First-principles data

HSEsol run on LuYN2 (R-3m) finished: calculated least direct gap = 1.43 eV, density = 8.85 g/cm³, energy above competing phases = 6 meV/atom
hybrid DFT (HSE06) run on Hg3In2Se6 (P31m) finished: calculated band gap = 0.8 eV
r²SCAN+D3(BJ) run on ordered Zr0.75Ti0.25Se2 (Pmm2), sheet, 1 layer finished: cleavage energy = 0.3 J/m2
r²SCAN+U run on fresnoite-type Ba2VSi2O8 (remark: the magnetic order is undecided) finished: largest atomic moment = 0.72 μB, magnetisation = 0.00 T, lead of parallel spins over the best other order = 0.0 meV per magnetic atom
DFT (r2SCAN) run on La2Ge2NH (R3m) finished: magnetic moment = 0.0 μB/atom
DFT (PBEsol) run on SrGaSnH (P3m1), +4.5% uniaxial strain along [0001] finished: transverse speed of sound in a polycrystal = 2.398 km/s, elastic Debye temperature = 281.3 K
RPBE run on hcp potassium finished: resistivity times mean free path, ρλ (in the basal plane) = 20.95 10⁻¹⁶ Ω m², resistivity times mean free path, ρλ (along c) = 20.79 10⁻¹⁶ Ω m²
r²SCAN+rVV10 run on BaN2 (I4/mmm) finished: magnetic moment = 0.0 μB/atom
DFT (r2SCAN) run on Zr3Rh2PtSn3 (P-62m) finished: magnetic moment = 0.0 μB/atom
hybrid DFT (HSE06) run on Rb4MgI6 (Im-3m) finished: calculated band gap = 4.4 eV
DFT (r2SCAN) run on MnFeGaO4 (Imma) finished: magnetic moment = 0.0 μB/atom [experiment: MnFeGaO4 (spinel, Fd-3m): saturation moment per atom 0.0786 μB (slowly cooled)]
PET-OMat-S (machine-learned potential) run on ordered Ge1.5Si1.5N4 (P-6), Ge_i[0], 28-atom cell, from the pure elements finished: formation energy = 4.9 eV
DFT (PBEsol) run on CrCoSi (P3m1) finished: density = 7.14 g/cm³, states at Fermi level = 0.26 per eV per atom
MS2 run on CdHgZnTe3 (P3m1) finished: calculated smallest direct gap = 0.430 eV
DFT (r2SCAN) run on MnCo2B4 (Immm) finished: volume = 8 Å³/atom
DFT (r2SCAN) run on Na2CuAs (Cmcm) finished: bulk modulus = 34 GPa
r²SCAN+rVV10 run on Ba3SbF4 (Pbam) finished: formation energy = -3.5 eV/atom
DFT (r2SCAN) run on RbCaIn2P3 (P42/mmc) finished: density = 3.52 g/cm³, energy above competing phases = 147 meV/atom, cohesive energy = 3.12 eV/atom
DFT (PBEsol) run on ordered Sn0.5Si0.5O2 (I41md) (remark: doubtful: the cell and its end members may not have kept one structure) finished: energy of mixing from SnO2 and SiO2 in the P42/mnm structure = 129.2 meV/atom
DFT (r2SCAN) run on InSn2Cl5 (P21/c) finished: density = 3.76 g/cm³, energy above competing phases = 20 meV/atom, cohesive energy = 3.03 eV/atom
SCAN run on α-GeTe (R3m) finished: volume = 26 Å³/atom [experiment: GeTe (Fm-3m): volume 27.16 Å³/atom (diffraction)]
DFT (PBE) run on BeB2O4 (Pc) finished: magnetic moment = 0.0 μB/atom
DFT (LDA) run on palladium finished: volume = 14 Å³/atom [experiment: volume 14.71 Å³/atom (diffraction)]
DFT (PBEsol) run on ordered Mg0.5Zn0.5Se (P3m1) finished: elastic Debye temperature = 245.6 K